Computed values

Mn3Fe2Ti(PO4)6 (P1); r²SCAN+U; elastic constant (C45) 0.2 GPa; elastic constant (C46) -8.7 GPa; elastic constant (C56) 0.3 GPa
monoclinic KO2 (P2_1/c, monoclinic); DFT (r2SCAN); magnetisation 0.23 T
PbCrSbO6 (P-31c); r²SCAN+U; nearest neighbours (Cr–O) 1.98 Å; nearest neighbours (Sb–O) 1.98 Å; nearest neighbours (Pb–O) 2.21 Å
orthorhombic Ba4Ni (Fdd2, orthorhombic); DFT (r2SCAN); log moment slope with log volume 0.26; hydrostatic bulk modulus 10.6 GPa
rhombohedral Nb2Ti3Ir (R-3m, rhombohedral), at the lattice parameters of Zr2Ti3Ir; DFT (r2SCAN); lowest optical phonon at the zone centre (negative if imaginary) 64.12 cm⁻¹
trigonal K3SrCd2Cl9 (P-3m1, trigonal); r²SCAN+rVV10; nearest neighbours (Cd–Cl) 2.55 Å; nearest neighbours (Sr–Cl) 2.81 Å; nearest neighbours (K–Cl) 3.29 Å
Fr2VOF4·H2O (C2/c); r²SCAN+U; field gradient Vzz (V) 5.53 ×10²¹ V/m²; field gradient's asymmetry (V) 0.47; quadrupole coupling size (V) 6.95 MHz; highest NQR line (V) 1.46 MHz; field gradient Vzz (H) 3.46 ×10²¹ V/m²; field gradient's asymmetry (H) 0.14
trigonal Mg2SiO4 (P-3m1, trigonal); DFT (r2SCAN); static dielectric constant 7.5; vs experiment: Mg2SiO4 (forsterite, orthorhombic, Pnma): static permittivity = 6.2
trigonal MnFe4Ga (P3m1, trigonal); DFT (r2SCAN); formation energy 0.01 eV/atom
Ba3MnS5 (I4/mcm), at 300 K; r²SCAN+rVV10; frequency below which heat is carried in 100 nm grains (50%) 39 cm-1; frequency below which heat is carried in 100 nm grains (90%) 133 cm-1
orthorhombic YHfCu6 (Pmm2, orthorhombic); DFT (r2SCAN); field gradient Vzz (Y) 2.79 ×10²¹ V/m²; field gradient's asymmetry (Y) 0.95; field gradient Vzz (Hf) 6.84 ×10²¹ V/m²; field gradient's asymmetry (Hf) 0.34; quadrupole coupling size (Hf) 557 MHz; highest NQR line (Hf) 118 MHz
rhombohedral CsCeS2 (R-3m, rhombohedral); r²SCAN+rVV10; rms displacement along one axis at 298 K (Cs) 0.134 Å; rms displacement along one axis at 298 K (Ce) 0.088 Å; rms displacement along one axis at 298 K (S) 0.100 Å
orthorhombic K2Y2Sb2S9 (Pba2, orthorhombic); DFT (r2SCAN); energy above hull 0.0 meV/atom; cohesive energy 4.05 eV/atom; density 3.54 g/cm³; formation energy with spin-orbit coupling -1.274 eV/atom
MgCd4S5 (R3m), Li on Mg's site; r²SCAN+rVV10 with HSE06 band edges; zero phonon line (electron capture at charge 0) 2.06 eV; relaxation energy (electron capture at charge 0) 0.83 eV; mean phonon energy (electron capture at charge 0) 25 meV; lower bound on the Huang Rhys factor (electron capture at charge 0) 33.5; classical barrier to nonradiative capture (electron capture at charge 0) 0.45 eV; emission peak if radiative (electron capture at charge 0) 1.23 eV
cubic CaCeF6 (Fm-3m, cubic); DFT (r2SCAN); energy above hull 49 meV/atom; cohesive energy 5.45 eV/atom; density 2.83 g/cm³; vs experiment: CaCeF6 (hexagonal): density = 5.01 g/cm³ (X-ray density)
rhombohedral Ca3SiO5, negative charge carriers (e⁻); r²SCAN + SOC; Seebeck coefficient at 600 K (doping 1e+18 per cm³) -502 μV/K; Seebeck coefficient at 600 K (doping 1e+19 per cm³) -306 μV/K; Seebeck coefficient at 600 K (doping 1e+20 per cm³) -131 μV/K
WRu5 (P-62m); PBEsol+DMFT; calculated band gap 0.00 eV
trigonal CsY(SeO4)2 (P-3m1, trigonal); DFT (r2SCAN); formation energy -1.70 eV/atom
monoclinic BaAgAuGeSe4 (C2, monoclinic); HSE06 + SOC; undoped Seebeck coefficient (best conducting, 600 K) 373 μV/K; undoped Seebeck coefficient (best conducting, 900 K) 262 μV/K; undoped Seebeck coefficient (second, 600 K) -103 μV/K; undoped Seebeck coefficient (second, 900 K) -65 μV/K; undoped Seebeck coefficient (third, 600 K) -95 μV/K; undoped Seebeck coefficient (third, 900 K) -74 μV/K
CdTe; DFT (r2SCAN); volume 35.3 Å³/atom; vs experiment: volume = 34.01 Å³/atom (diffraction)
orthorhombic La3Ir (Cmcm, orthorhombic); DFT (r2SCAN); net magnetic moment 0.06 μB/atom
amorphous HfO2, Os on Hf's site, mean over sites; hybrid DFT (HSE06) (remark: this method failed its lab check; a learned potential made the glass); transition level above valence band (+2/+1) 1.62 eV; transition level below conduction band (+2/+1) 3.99 eV; transition level above valence band (+1/0) 2.71 eV; transition level below conduction band (+1/0) 2.91 eV; transition level above valence band (0/-1) 3.48 eV; transition level below conduction band (0/-1) 2.13 eV
KCrP2Se3S4 (C2); r²SCAN+rVV10; formation energy -0.63 eV/atom
tetragonal Cd5OS4 (I-4, tetragonal), Va_Cd[0] center, Cd-rich; DFT (r2SCAN); formation energy 3.98 eV
RuRh (P-3m1), (10-10) surface, 9.3 Å film; hybrid DFT (HSE06); calculated band gap 0.00 eV
rhombohedral YScZr2N4 (R-3m, rhombohedral), spin-orbit: if heavy; r²SCAN with the coupling to phonons; Sommerfeld coefficient γ in r2SCAN, with any correction for spin-orbit coupling 6.49 mJ/(mol K²)
SrMgAu4Zn2 (R-3m); DFT (r2SCAN); nearest neighbours (Mg–Au) 2.65 Å; nearest neighbours (Au–Zn) 2.68 Å; nearest neighbours (Sr–Au) 3.23 Å
monoclinic MnVF5 (C2/c, monoclinic); r²SCAN+U; vibrational free energy (50 K) 51 meV/atom; vibrational free energy (100 K) 49 meV/atom; vibrational free energy (200 K) 36 meV/atom; vibrational free energy (298 K) 14 meV/atom; vibrational free energy (600 K) -91 meV/atom; vibrational free energy (1000 K) -288 meV/atom
I-42m Cu2ZnGeS4 (001)/F-43m ZnS (100) interface; r²SCAN+rVV10 with HSE06 band edges; valence offset (film less substrate) 0.14 eV; conduction offset (film less substrate) -1.60 eV
Mn2CoAl (F-43m), +3% shear strain between [110] and [001]; WC (remark: doubtful: the run may have ended in a false, metastable or unconverged electronic or spin state); net magnetic moment 1.85 μB/atom; vs experiment: unstrained Mn2CoAl (inverse Heusler, F-43m): saturation moment per atom = 0.5 μB
tetragonal SrMg2Pt4Ge4 (I-42m, tetragonal); DFT (r2SCAN); nearest neighbours (Pt–Ge) 2.38 Å; nearest neighbours (Mg–Pt) 2.74 Å; nearest neighbours (Sr–Ge) 3.26 Å
PtAu (Cmmm); PET-OMAD-S (machine-learned potential); volume 16.1 Å³/atom